Cd2Re2O7 (Fd-3m): theory against experiment

Volume. Calculations give 12.75 Å³/atom with BEEF-vdW, 11.83 Å³/atom with DFT-LDA, 11.91 Å³/atom with r2SCAN0, 12.08 Å³/atom with r2SCAN+D3, 12.69 Å³/atom with PET-OMat-S (machine-learned potential), 12.09 Å³/atom with PBE0, 12.1 Å³/atom with hybrid DFT (HSE06), 12.17 Å³/atom with r2SCAN+D4, 12.05 Å³/atom with r2SCAN+rVV10, 12.05 Å³/atom with r2SCANh, 12.17 Å³/atom with DFT (r2SCAN), 12.3 Å³/atom with DFT (PBEsol), 12.85 Å³/atom with revPBE and 12.64 Å³/atom with MACE-MPA-0 (machine-learned potential). Experiment gives 12.13 Å³/atom (diffraction).

Density. Calculations give 8.707 g/cm³ with DFT (PBEsol), 8.88 g/cm³ with r2SCAN+rVV10 and 8.79 g/cm³ with DFT (r2SCAN). Experiment gives 8.82 g/cm³ (pyrochlore, single crystal, pycnometry).